First-principles data

Task: estimate the r2SCANh result for tetragonal Zn$_{2}$SiS$_{4}$ in No. 121 (remark: without LO-TO splitting).
Answer: highest Γ-point phonon frequency 536 cm⁻¹

Q: What does revPBE+D3 give for zinc-blende GaAs in F-43m (remark: without LO-TO splitting)?
A: The highest Γ-point phonon frequency is 269 cm⁻¹.
In the lab, it shows a highest zone-centre phonon of 269 cm⁻¹ (far-infrared ellipsometry).

Q: What does PET-MAD-S 1.6 (machine-learned potential) give for A15 V$_{3}$Ga (remark: without LO-TO splitting)?
A: The highest Γ-point phonon frequency is 251 cm⁻¹.

Q: What does rVV10 give for monoclinic AuTlBr$_{4}$ in No. 12 (biaxially strained by -2.25% in the (010) plane, cell otherwise fixed) (remark: without LO-TO splitting)?
A: The highest Γ-point phonon frequency is 225 cm⁻¹.

Q: What does DFT-PBEsol give for rhombohedral CaIn$_{2}$P$_{2}$ in No. 166 (remark: without LO-TO splitting)?
A: The highest Γ-point phonon frequency is 278 cm⁻¹.

Task: estimate the PET-OMat-S (machine-learned potential) result for Al4PAsSb2 in P3m1 (remark: without LO-TO splitting).
Answer: highest Γ-point phonon frequency 410 cm⁻¹

Q: What does PET-OMAD-S (machine-learned potential) give for tetragonal ordered Mg$_{0.25}$Hg$_{0.75}$Te in No. 121 (remark: without LO-TO splitting)?
A: The highest Γ-point phonon frequency is 235 cm⁻¹.

Task: estimate the DFT (r2SCAN) result for TaBiO5 in C2/c (remark: without LO-TO splitting).
Answer: highest Γ-point phonon frequency 912 cm⁻¹

Q: What does hybrid DFT (HSE06) give for orthorhombic Ga$_{6}$AlAsSb$_{6}$ in No. 44 (-1% [100] uniaxial strain) (remark: without LO-TO splitting)?
A: The highest Γ-point phonon frequency is 333 cm⁻¹.

Q: What does PET-MAD-S 1.6 (machine-learned potential) give for trigonal PbInAlF$_{6}$ in No. 149 (remark: without LO-TO splitting)?
A: The highest Γ-point phonon frequency is 545 cm⁻¹.

Q: What does PET-MAD-S 1.6 (machine-learned potential) give for tetragonal PbMgS$_{2}$ in No. 122 (remark: without LO-TO splitting)?
A: The highest Γ-point phonon frequency is 337 cm⁻¹.

Task: estimate the r2SCAN+rVV10 result for monoclinic BiMnSe$_{2}$I in No. 12 (remark: without LO-TO splitting).
Answer: highest Γ-point phonon frequency 200 cm⁻¹

Task: estimate the DFT (r2SCAN) result for rhombohedral ordered In$_{0.75}$Al$_{0.25}$P$_{0.75}$Sb$_{0.25}$ in No. 160 (using the In$_{3}$AlAs$_{3}$Sb cell parameters) (remark: without LO-TO splitting).
Answer: highest Γ-point phonon frequency 327 cm⁻¹

Task: estimate the DFT (r2SCAN) result for tetragonal K$_{5}$Pr$_{4}$Si$_{4}$O$_{16}$F in No. 82 (remark: without LO-TO splitting).
Answer: highest Γ-point phonon frequency 944 cm⁻¹

Q: What does rVV10 give for trigonal RuSeF in No. 156 (using the RuSF cell parameters) (remark: without LO-TO splitting)?
A: The highest Γ-point phonon frequency is 299 cm⁻¹.

Q: What does DFT (r2SCAN) give for cubic Hf$_{6}$Pt$_{7}$Al$_{16}$ in No. 225 (remark: without LO-TO splitting)?
A: The highest Γ-point phonon frequency is 413 cm⁻¹.